9R lithium (R$\bar{3}$m) was studied in LDA, where its volume equals 18.8 Å³ per atom. In experiments on Li (R-3m), the volume is 21.06 Å³/atom (20 K, diffraction). yttrium orthoferrite (P6$_{3}$/mmc) was studied in PBE, where its volume equals 12.7 Å³ per atom. Measurements on YFeO3 (Pnma) find a volume of 11.19 Å³/atom (diffraction). zinc-blende cadmium selenide (F$\bar{4}$3m) (uniaxial strain ε = -2.4% along [001]) was studied in rSCAN, where its volume equals 28.6 Å³ per atom. Experiment gives unstrained CdSe (P63mc) a volume of 28.05 Å³/atom (diffraction). iridium triantimonide (Im$\bar{3}$) was studied in r2SCAN, where its volume equals 25.4 Å³ per atom. Measurements on IrSb3 (Im-3) find a volume of 24.73 Å³/atom (diffraction). Within PBEsol, GaBAs$_{2}$ (P$\bar{4}$m2) is found to have a volume of 18.0 Å³ per atom. Within r²SCAN+rVV10, rhenium oxytrichloride (P2$_{1}$/c) is found to have a volume of 22.1 Å³ per atom. Within PBEsol+D3(BJ), cubic potassium antimonide (Fm$\bar{3}$m) is found to have a volume of 33.7 Å³ per atom. As measured, K3Sb (Fm-3m) has a volume of 38.29 Å³/atom (diffraction). Within AM05, KLiSe (P4/nmm) is found to have a volume of 24.4 Å³ per atom. Experimentally, it has a volume of 24.62 Å³/atom (diffraction).